Simulation summary

Crystal & Space group & System & Method & Remark & Result & expt. \\
\hline
As2GaIn & Pmc21, no. 26 & (010)-oriented surface, slab thickness = 21.6 Å & LDA & - & surface ionization potential 4.91 eV & - \\
As12Ba14Sn3 & R3, no. 146 & - & r²SCAN+rVV10 & - & first-neighbor distance r(Sn–As) 2.65 Å; first-neighbor distance r(Ba–As) 3.20 Å; first-neighbor distance r(Ba–Sn) 3.38 Å & - \\
CHfTi & C2/m, no. 12 & - & r2SCAN & - & elastic constant C11 237 GPa; elastic constant C12 45.4 GPa; elastic constant C13 71.3 GPa; elastic constant C22 318 GPa; elastic constant C23 86.3 GPa; elastic constant C33 301 GPa & - \\
CaNb2O6 & Pnma & - & r2SCAN & - & calculated bandgap energy 3.61 eV & - \\
Br2Ca2FH & P42/nmc, no. 137 & - & the Bethe-Salpeter equation (on r²SCAN's bands) & - & BSE binding energy of the lowest singlet exciton 0.755 eV; energy of the first bright exciton relative to the lowest singlet exciton 0.000 meV; E(first non-dark singlet) − E(S1) 0.000 meV; total oscillator strength per unit volume of the lowest-energy bright exciton 3.94 per nm³; oscillator strength f of the lowest-energy bright exciton, maximized over light polarization 11.8 per nm³; singlet–triplet energy gap ΔEST 404.5 meV & - \\
K2NiS4V & Fddd, no. 70 & - & r2SCAN & - & ⟨μ_spin(Ni)⟩ including induced moments 1 μ_B & - \\
Ti7VC2N6 & P1 & neutral Ti vacancy (site 7 of 7), 32-atom cell, from the pure elements & LDA & doubtful: it includes the strain energy of another functional's geometry & defect formation energy 6.04 eV & - \\
MgTi5Ga3 & P63/mcm & - & r2SCAN & - & elastic constant C11 226 GPa; elastic constant C12 89.3 GPa; elastic constant C13 41.4 GPa; elastic constant C33 239 GPa; elastic constant C44 67.6 GPa & - \\
K2NaInBr4 & P2/m & - & r²SCAN+rVV10 & - & formation energy per atom -1.58 eV per atom & - \\
Ba2RhSn6 & P-3m1, no. 164 & - & r2SCAN & - & Ba 5d PDOS at EF (states/eV/Ba atom) 0.25; Rh 4d PDOS at EF (states/eV/Rh atom) 0.45; Sn 5s PDOS at EF (states/eV/Sn atom) 0.058; Sn 5p PDOS at EF (states/eV/Sn atom) 0.33 & - \\
BLaMn2Si2 & P4/mmm, no. 123 & (100)-oriented surface, terminated by half a layer of MnSi2, with LaMnB beneath & r2SCAN & - & work function Φ 4.72 eV & - \\
ClHgI & P21/m, no. 11 & - & HSE06 & - & calculated direct band gap 2.988 eV & - \\
Mg2InSbO6 & R3 & at 600 K & r2SCAN & - & 3rd-order/2nd-order force ratio in percent for thermal displacements with classical statistics 20; four-phonon percentage of the total scattering rate of heat-carrying phonons 7; 100 × κC/(κP + κC) 9 & - \\
CdGaAlSeS2Te & P1 & - & r²SCAN+SOC & - & average volume per atom 26.1 Å³ per atom & - \\
Pm-3m TiIr3(111) on P6/mmm HfB2(0001) & - & - & r²SCAN+rVV10 & - & work of interfacial separation 5.92 J m-2; d_min (film–substrate) 2.72 Å; junction contact potential 0.30 eV & - \\
AuPSb2 & Cm, no. 8 & - & r2SCAN & - & spectral width of the indefinite-permittivity range 0.00 eV; average interband ε₂ between 800 and 2500 nm 43 & - \\
InNiO6Sr3 & C2/c, no. 15 & - & r²SCAN+U & - & formation energy relative to the convex hull 0.0 meV/atom; density 5.93 g/cm3 & - \\
In2VBr6 & R3 & - & r²SCAN+U+rVV10 & - & formation energy per atom -0.97 eV per atom & - \\
Zr2TiMoSe8 & C2/m & - & r2SCAN & - & density of states within about 0.4 eV of the Fermi energy 0.483 states/eV per atom & - \\
LiMgIrH6 & F-43m & - & r2SCAN & - & average volume per atom 8.0 Å³ per atom & - \\
As2CuLu & P4/nmm, no. 129 & (102)-oriented surface, CuAs-terminated, with Lu beneath & r2SCAN & - & shift of the outer Cu atoms toward the vacuum, relative to the slab midplane -0.35 Å; shift of the outer As atoms toward the vacuum, relative to the slab midplane 0.07 Å & - \\
LiAlSi4O10 & P2/c & - & r2SCAN & - & average volume per atom 13.3 Å³ per atom & volume 13.25 Å³/atom (diffraction) \\
AlAs3O9 & Cc, no. 9 & - & r2SCAN & - & elastic constant C46 2.7 GPa & - \\
Ce2NOSb & I-4m2, no. 119 & - & r2SCAN & - & mean Bader charge on cerium atoms 1.96 e; mean Bader charge on antimony atoms -1.20 e; mean Bader charge on oxygen atoms -1.25 e; mean Bader charge on nitrogen atoms -1.48 e & - \\
K3Sc2RhO6 & C2/m & - & r2SCAN & - & formation energy per atom -2.42 eV per atom & - \\
patronite VS4 & C2/c & - & r²SCAN+rVV10 shifted to the HSE06 gap & - & calculated absorption onset relative to the band gap 0.27 eV; direct absorption onset at α = 10 μm⁻¹ 3.40 eV; direct absorption coefficient at 589 nm 0.00 per μm; photovoltaic efficiency limit of a 0.5 μm film from direct optical transitions 7.3 % & - \\
Rb2ScTe4Y & P2/m, no. 10 & Mn_Sc & r²SCAN+rVV10 with HSE06 band edges & - & zero-phonon line (ZPL) for electron capture at q = 0 1.36 eV; relaxation energy E_rel (electron capture, initial charge 0) 0.33 eV; mean phonon energy ħω for electron capture at q = 0 14 meV; photoluminescence peak energy for radiative recombination of a conduction-band electron with the defect in charge state 0 1.02 eV & - \\
GaRh4Sc2Zn & P4/mmm, no. 123 & - & r2SCAN & - & one-dimensional rms displacement of Sc atoms at 298 K 0.071 Å; one-dimensional rms displacement of Rh atoms at 298 K 0.068 Å; one-dimensional rms displacement of Zn atoms at 298 K 0.075 Å; one-dimensional rms displacement of Ga atoms at 298 K 0.073 Å & - \\
Ge4SeTe3 & R3m, no. 160 & Se 3d5/2 core level & HSE06 & - & binding energy with respect to the top of the valence band 53.64 eV & - \\
barium metaniobate (BaNb2O6) & Pmma, no. 51 & holes & r²SCAN + SOC & - & Seebeck coefficient α for a doping density of 1e+18/cm³ at 600 K 795 uV/K; Seebeck coefficient α for a doping density of 1e+19/cm³ at 600 K 596 uV/K; Seebeck coefficient α for a doping density of 1e+20/cm³ at 600 K 398 uV/K; Seebeck coefficient α for a doping density of 1e+21/cm³ at 600 K 202 uV/K & - \\
Al2AuBa2 & C2/c, no. 15 & - & r2SCAN & - & intensity reflection coefficient at 450 nm 47 %; intensity reflection coefficient at 550 nm 49 %; intensity reflection coefficient at 633 nm 49 %; intensity reflection coefficient at 650 nm 50 % & - \\
NbPtSi & Pnma, no. 62 & - & r2SCAN & - & principal component of the electric field gradient at the niobium site -2.56 ×10²¹ V/m²; electric field gradient asymmetry η at the niobium nucleus 0.89; absolute value of eQV_zz/h at the niobium nucleus 19.8 MHz; frequency of the uppermost Nb NQR line 3.08 MHz; principal component of the electric field gradient at the silicon site 0.86 ×10²¹ V/m²; electric field gradient asymmetry η at the silicon nucleus 0.09 & - \\